r2SCAN predicts that Hf3ZrCu2 [P4mm, no. 99] has an absorption of a small sphere in water (400 to 700 nm) of 12 μm²/μm³ and an absorption of a small sphere in water (700 to 1350 nm) of 5.0 μm²/μm³. r2SCAN+rVV10 predicts that CsBiSnCl6 [P312] has a field gradient Vzz (Cs) of -0.94 ×10²¹ V/m², a field gradient's asymmetry (Cs) of 0.00, a quadrupole coupling size (Cs) of 0.078 MHz, a highest NQR line (Cs) of 0.017 MHz, a field gradient Vzz (Bi) of -0.053 ×10²¹ V/m² and a field gradient's asymmetry (Bi) of 0.00. r2SCAN with HSE06 band edges predicts that Ba on the Pt site in Ba2PtZrO6 [Fm-3m, no. 225] (remark: further charges may be stable) has a zero phonon line (electron capture at charge -1) of 2.35 eV, a relaxation energy (electron capture at charge -1) of 1.20 eV, a mean phonon energy (electron capture at charge -1) of 57 meV, an emission peak if radiative (electron capture at charge -1) of 1.15 eV and an emission width at 300 K (electron capture at charge -1) of 0.69 eV. HSE06 predicts that NaAgGa2Cl8 [P-3, no. 147] has a theoretical band gap of 4.49 eV. r2SCAN+rVV10 predicts that the P-3m1 SiTe2(10-10)/Im-3m W(111) interface has a work of separation of 3.08 J/m², a shortest distance across of 2.48 Å and a contact potential of 0.467 eV. r2SCAN+U gives Mg3FeO4 [C2/m, no. 12] an electron density of states mass of 0.39 m_e, an effective density of conduction states at 300 K of 6.2e+18 per cm³, a distance to the next conduction band of its spin of 0.15 eV, a hole mass of 20 m_e, a hole density of states mass of 16 m_e and an effective density of valence states at 300 K of 1.6e+21 per cm³. r2SCAN+U shifted to the HSE06 gap predicts that MgNb4VO12 [P1, no. 1] has a refractive index at 589 nm (at 37° from a) of 2.10, a refractive index at 589 nm (at 35° from c) of 2.26 and a refractive index at 589 nm (at 17° from b) of 2.68. PET-OMAD-S (machine-learned potential) gives rock salt strontium selenide [Fm-3m, no. 225] a bulk modulus of 40 GPa. When SrSe (Fm-3m) is measured, the bulk modulus is 45.2 GPa (powder). r2SCAN gives RhIrIn2 [P4/mmm, no. 123] a mean Bader charge (Rh) of -0.64 e, a mean Bader charge (Ir) of -0.98 e and a mean Bader charge (In) of 0.81 e. r2SCAN gives a 2D sheet of bismuth oxyiodide a theoretical smallest direct gap of 2.296 eV. r2SCAN predicts that cobalt sulfarsenide [Pmn2_1, no. 31] (at a temperature of 600 K) has a lattice thermal conductivity (a) of 20 W/(m K), a lattice thermal conductivity (b) of 16 W/(m K) and a lattice thermal conductivity (c) of 18 W/(m K). rVV10 predicts that Hf6FeSe2 [P-62m, no. 189] has a density of states within about 0.4 eV of the Fermi level of 0.699 states/eV per atom. r2SCAN predicts that Cs3RbMg2Pb2 [Pm, no. 6] has a theoretical band gap of 0.33 eV. r2SCAN predicts that chrome carbide [Pnma, no. 62] has a density of states within about 0.4 eV of the Fermi level of 0.652 states/eV per atom. HSE06 predicts that FeNF2 [C2/m, no. 12] has a sizes of the largest moments within atomic spheres (Fe) of 3.46 μB. r2SCAN gives CaAuSn [Imm2, no. 44] a shear modulus of 33.8 GPa, a Young's modulus of 86.0 GPa, a Poisson ratio of 0.27, a density of 8.20 g/cm³, a hydrostatic bulk modulus of 58.4 GPa and a universal anisotropy index of 0.44. r2SCAN+rVV10 with HSE06 band edges predicts that a Rb vacancy in rock salt rubidium hydride (remark: further charges may be stable) has a transition level above valence band (+1/-1) of 1.92 eV and a transition level below conduction band (+1/-1) of 1.98 eV. r2SCAN with HSE06 band edges gives Al2O3 covered by crystalline HfNbC2 (remark: a learned potential made the glass; doubtful) a hole barrier of 4.443 eV. r2SCAN with HSE06 band edges predicts that Mg on the Ge site in MgGe2O5 [P-1, no. 2] (site multiplicity 1, Wyckoff letter b, coordinates 0, 0, 0.5) has a transition level above valence band (-1/-2) of 1.63 eV and a transition level below conduction band (-1/-2) of 3.03 eV. r2SCAN gives CdAlBO4 [I-4] an energy above hull of 15 meV/atom, a cohesive energy of 5.66 eV/atom and a density of 4.49 g/cm³. r2SCAN gives HfZr2C3 [C2/m, no. 12] (remark: metallic, and in good metals electrons carry most of the heat) a bulk over shear modulus of 1.32, a longitudinal sound speed of 7.45 km/s, a transverse sound speed of 4.58 km/s, a mean sound speed of 5.05 km/s, a Debye temperature of 641 K and a minimum lattice thermal conductivity of 1.7 W/(m K). r2SCAN predicts that Sc4Pd2Pt [R-3m, no. 166] has an interband ε2 (0.5 eV) of 48, an interband ε2 (0.75 eV) of 59, an interband ε2 (1 eV) of 46, an interband ε2 (1.25 eV) of 27, an interband ε2 (1.5 eV) of 18 and an interband ε2 (2 eV) of 12. r2SCAN predicts that TiAu8 [I4/mmm] has a lattice constant a of 8.945 Å, a lattice constant c of 3.922 Å, a density of 17.18 g/cm³ and a mean distance to the nearest neighbour of 2.840 Å. HSE06+D3 gives lead iodide [P6_3/mmc, no. 194] a theoretical band gap of 2.41 eV. As measured, PbI2 (P-3m1) has a band gap of 2.32 eV (298 K, direct).